{"compound": "Zr2MoPd", "space_group": "P4/mmm", "system": "on the lattice of Ti2MoPd", "method": "r²SCAN", "lowest optical phonon at the zone centre (negative if imaginary) [cm⁻¹]": 128.4}
{"compound": "Ni₂CuIn", "space_group": "P4/mmm, No. 123", "method": "MACE-MPA-0 (machine-learned potential)", "lowest optical phonon at the zone centre (negative if imaginary) [cm⁻¹]": 110.2}
{"compound": "rhombohedral BaTiO₃", "system": "(112̄0) biaxial strain, ε = -1.6%", "method": "PBEsol", "lowest optical phonon at the zone centre (negative if imaginary) [cm⁻¹]": 63.11, "mean electronic relative permittivity": 6.284, "long-wavelength refractive index (mean over directions)": 2.507, "experimental value": "unstrained BaTiO3 (perovskite, P4mm): refractive index 2.4; unstrained BaTiO3 (tetragonal perovskite, P4mm): electronic permittivity 5.3 (single crystal, ellipsometry)"}
{"compound": "SnGe₆C", "space_group": "P3m1, No. 156", "system": "uniaxial strain ε = +2.25% along [0001]", "method": "r²SCAN", "lowest optical phonon at the zone centre (negative if imaginary) [cm⁻¹]": 46.47}
{"compound": "BaCu₃O₄", "space_group": "Cmmm, No. 65", "system": "(010) biaxial strain, ε = +3%", "method": "r²SCAN", "lowest optical phonon at the zone centre (negative if imaginary) [cm⁻¹]": 95.13}
{"compound": "PbHg₂MgTe₄", "space_group": "I4̄, No. 82", "method": "LDA", "lowest optical phonon at the zone centre (negative if imaginary) [cm⁻¹]": 22.72}
{"compound": "AgNi₂Ga", "space_group": "P4/mmm, No. 123", "method": "PET-OMat-S (machine-learned potential)", "lowest optical phonon at the zone centre (negative if imaginary) [cm⁻¹]": 103.7}
{"compound": "CrRh₂", "space_group": "Cmcm, No. 63", "method": "SevenNet-0 (machine-learned potential)", "remark": "doubtful: it relaxed to a cell whose proportions differ from the given one's by over 8%", "lowest optical phonon at the zone centre (negative if imaginary) [cm⁻¹]": 22.87}
{"compound": "PdPt2Sb2", "space_group": "R-3m", "system": "+1% uniaxial strain along [1-100]", "method": "r²SCAN", "lowest optical phonon at the zone centre (negative if imaginary) [cm⁻¹]": 65.37}
{"compound": "Ti6Zn2As", "space_group": "P-62m", "method": "PET-OMAD-S (machine-learned potential)", "lowest optical phonon at the zone centre (negative if imaginary) [cm⁻¹]": 114.1}
{"compound": "SrMg₂PAs", "space_group": "P3m1, No. 156", "method": "PET-OMat-S (machine-learned potential)", "lowest optical phonon at the zone centre (negative if imaginary) [cm⁻¹]": 108.7, "mean lattice thermal conductivity at 300 K [W/(m K)]": 4.941, "lattice thermal conductivity across the c axis at 300 K [W/(m K)]": 5.367, "lattice thermal conductivity along the c axis at 300 K [W/(m K)]": 4.090, "mean lattice thermal conductivity at 300 K with a single isotope of each element [W/(m K)]": 4.996}
{"compound": "ordered SrZn₂Al₀.₅In₀.₅Si", "space_group": "C2, No. 5", "method": "PBEsol", "lowest optical phonon at the zone centre (negative if imaginary) [cm⁻¹]": 82.85}
{"compound": "ordered Hf₀.₂₅Zr₀.₅Ti₀.₂₅O₂", "space_group": "Imm2, No. 44", "method": "PBEsol", "lowest optical phonon at the zone centre (negative if imaginary) [cm⁻¹]": 51.97, "mean lattice thermal conductivity at 300 K [W/(m K)]": 5.281, "mean lattice thermal conductivity at 300 K with a single isotope of each element [W/(m K)]": 5.300}
{"compound": "ordered Sn₀.₃Si₀.₇", "space_group": "I4̄m2, No. 119", "system": "at the lattice parameters of Ge₃Si₇", "method": "GFN1-xTB (tight binding)", "lowest optical phonon at the zone centre (negative if imaginary) [cm⁻¹]": -55.39}
{"compound": "Pd₉AlIn₂", "space_group": "Immm, No. 71", "system": "(001) biaxial strain, ε = +0.8%", "method": "PET-MAD-S 1.6 (machine-learned potential)", "lowest optical phonon at the zone centre (negative if imaginary) [cm⁻¹]": 63.67}
{"compound": "FrTl2TaO4", "space_group": "I-42m", "method": "PET-MAD-S 1.6 (machine-learned potential)", "lowest optical phonon at the zone centre (negative if imaginary) [cm⁻¹]": 39.20}